Calculated properties

At the r2SCAN level, Hg3(AsO4)2 (mercury(II) arsenate) (space group R-3m, #166) shows an energy of formation of -0.83 eV per atom. In experiments on Hg3(AsO4)2 (P21/c), the formation enthalpy is -1271 kJ/mol (298 K). At the r2SCAN+D3(BJ)-ATM level, ordered In0.4Ga0.2Al0.4P (space group R3m, #160) shows an energy of formation of -0.51 eV per atom. At the r2SCAN+rVV10 level, γ-titanium aluminide (space group P4/mmm, #123) shows an energy of formation of -0.44 eV per atom. When TiAl (P4/mmm) is measured, the formation enthalpy is -72.7 kJ/mol. According to MS-B86bl, Ag3InSb2 (space group Cmcm) (remark: doubtful: it includes the strain energy of another functional's geometry) has an energy of formation of 0.01 eV per atom. According to optB88-vdW, AgPbSeF (space group P4/nmm) has an energy of formation of -1.16 eV per atom. At the r2SCAN+D4 level, Zn3Hg3SeTe5 (space group Pmm2, #25) shows an energy of formation of -0.37 eV per atom. At the HSE06 level, CrB3 (space group R-3m, #166) shows an energy of formation of 0.00 eV per atom. At the r2SCAN level, Ca3LaB24 (space group Cmmm) shows an energy of formation of -0.52 eV per atom. At the r2SCAN level, Ca3BiMn4O12 (space group Pm) shows an energy of formation of -2.39 eV per atom. At the LAK level, GeCPb6 (space group Cmm2, #35) (remark: doubtful: it includes the strain energy of another functional's geometry) shows an energy of formation of 0.40 eV per atom. According to SevenNet-l3i5 (machine-learned potential), ScSbSTe2 (space group Imm2) has an energy of formation of -0.69 eV per atom. According to r2SCAN, Cu2Be2GeO5 (space group P-1) has an energy of formation of -1.76 eV per atom.